{"formula": "Hf₄PtAu₇Al₄", "sg": "Imm2", "case": "pair in the middle configuration", "xc": "r2SCAN-L", "remark": "doubtful: it includes the strain energy of another functional's geometry", "pair interaction energy (negative = attractive) [eV]": 0.152}
{"formula": "gray As", "sg": "R-3m", "xc": "revPBE+D3", "elastic modulus C33 [GPa]": 74.6, "elastic modulus C44 [GPa]": 70.0, "elastic modulus C66 [GPa]": 63.2, "experimental value": "C33 59.11 GPa (295 K, quoted from Pace et al.), C44 22.57 GPa (295 K, quoted from Pace et al.), C66 50 GPa (single crystal, ultrasonic pulse echo)"}
{"formula": "LaAcS3", "sg": "Pnma", "xc": "r2SCAN+rVV10", "La–S nearest-neighbor distance [Å]": 2.90, "Ac–S nearest-neighbor distance [Å]": 2.96}
{"formula": "Tl2SrO4", "sg": "Pnma", "xc": "r2SCAN shifted to the HSE06 gap", "refractive index n along [100] at λ = 589 nm": 2.64, "b-axis refractive index at 589 nm": 2.54, "index of refraction for c-polarized light (589 nm)": 2.62}
{"formula": "NaCaTaO₄", "sg": "Cmcm", "xc": "r2SCAN meta-GGA", "cell volume per atom [Å³/atom]": 15.1}
{"formula": "TaFeSb", "sg": "P6₃mc", "xc": "SevenNet-0 (machine-learned potential)", "formation energy from the elements [eV/atom]": -0.09}
{"formula": "Cr₂CP₂", "sg": "R3̄m", "xc": "HSE06+D3(BJ)", "minimum optical phonon frequency ω_min at the Γ point (imaginary modes negative) [cm^-1]": 189.3}
{"formula": "SrYCuS3", "sg": "Pnma", "case": "at 600 K", "xc": "r2SCAN meta-GGA", "κ-weighted median phonon group velocity for transport along the most conductive direction [km s⁻¹]": 1.9, "median relaxation time of heat-carrying phonons along the highest-κ direction [ps]": 3.2}
{"formula": "cubic Laves phase GdRh₂", "xc": "r2SCAN meta-GGA", "bulk elastic modulus [GPa]": 163}
{"formula": "Ca₃GeN₃", "sg": "R3̄", "xc": "GW (G0W0 from r2SCAN)", "theoretical smallest direct gap [eV]": 1.87, "quasiparticle weight at the valence band maximum": 0.75, "renormalisation factor Z at the conduction-band minimum": 0.78, "theoretical electronic band gap Eg with SOC included [eV]": 1.53, "theoretical minimum vertical band gap in the presence of SOC [eV]": 1.87}
{"formula": "K₂CdSn", "sg": "Cmcm", "xc": "r2SCAN meta-GGA", "square root of the a-axis mean-square displacement of Sn at 298 K [Å]": 0.175, "√⟨u_b²⟩ of Sn at 298 K [Å]": 0.136, "√⟨u_c²⟩ of Sn at 298 K [Å]": 0.148}
{"formula": "Sr₂CuMnO₃Se", "sg": "P4/nmm", "xc": "HSE06 hybrid DFT", "theoretical band gap Eg [eV]": 0.00}
{"formula": "V₄AuAlC₂", "sg": "P6̄m2", "xc": "OFR2", "formation energy from the elements [eV/atom]": -0.53}
{"formula": "Sc₄Mg₃Au", "sg": "P4/mmm", "xc": "r2SCAN meta-GGA", "absorption cross section per particle volume (C_abs/V) for a small sphere immersed in water, 400 to 700 nm [μm²/μm³]": 25, "absorption cross section per particle volume (C_abs/V) for a small sphere immersed in water, 700 to 1350 nm [μm²/μm³]": 7.5}
{"formula": "InGaAl₅Sb₇", "sg": "R3m", "xc": "DFT (PBEsol)", "elastic modulus C33 [GPa]": 99.83, "elastic modulus C44 [GPa]": 24.53, "ν_VRH": 0.271, "calculated Vickers hardness (empirical relation) [GPa]": 4.206, "longitudinal sound speed in the polycrystalline material [km s⁻¹]": 4.365, "speed of sound (shear waves, polycrystal) [km s⁻¹]": 2.445}
{"formula": "La₂Zr₂O₇ pyrochlore", "xc": "r2SCAN meta-GGA", "strongest IR peak position [cm^-1]": 318, "intensity of the strongest IR band [km/mol]": 7539, "total infrared absorption intensity [km/mol]": 13502, "maximum polar LO phonon wavenumber [cm^-1]": 654}
{"formula": "CuNiMnO₄", "sg": "P4₁22", "xc": "Meep, on r2SCAN+U with the gap of HSE06", "wire grid polarizer contrast ratio at 193 nm [dB]": 29.7, "transmittance of the wire-grid polariser at a wavelength of 193 nm [%]": 28}
{"formula": "SrMoSbO₆", "sg": "P3̄1c", "xc": "r2SCAN+U", "formation energy from the elements [eV/atom]": -2.23}
{"formula": "LaPt₄Pd", "sg": "F4̄3m", "xc": "vdW-DF2", "theoretical band gap Eg [eV]": 0.00}
{"formula": "CuHg₂BS₄", "sg": "I4̄", "xc": "r2SCAN meta-GGA", "energy above hull (E_hull) [meV per atom]": 34, "cohesive energy [eV/atom]": 3.16, "ρ [g/cm³]": 6.52, "ΔHf (incl. SOC) [eV/atom]": -0.316}
{"formula": "4H-SiC", "sg": "P63mc", "case": "Sc on Si's site next to interstitial F", "xc": "HSE06 hybrid DFT", "metastable E(-/0) - E_VBM [eV]": 1.95, "metastable E_CBM - E(-/0) [eV]": 1.19, "metastable E(2-/-) - E_VBM [eV]": 1.24, "metastable E_CBM - E(2-/-) [eV]": 1.90}
{"formula": "Tl₂Cu(SeO₃)₂", "sg": "C2/m", "xc": "r2SCAN+U+rVV10", "size of the spin moment per copper atom with spin-orbit interaction included [μ_B]": 0.66}
{"formula": "ordered Mg₀.₅Zn₀.₅Se", "sg": "Pmn2₁", "case": "Zn_Mg, in the growth environment that most promotes this defect", "xc": "r2SCAN+rVV10 with HSE06 band edges", "formation energy E_f of the defect with charge 0 for a Fermi level at the top of the valence band [eV]": 0.00}
{"formula": "La₄PtAl₁₂", "sg": "Im3̄m", "xc": "r2SCAN meta-GGA", "orbital-resolved DOS at EF for La 5d (eV⁻¹ per La atom)": 0.28, "orbital-resolved DOS at EF for La 4f (eV⁻¹ per La atom)": 0.069, "orbital-resolved DOS at EF for Pt 5d (eV⁻¹ per Pt atom)": 0.062, "orbital-resolved DOS at EF for Al 3p (eV⁻¹ per Al atom)": 0.13}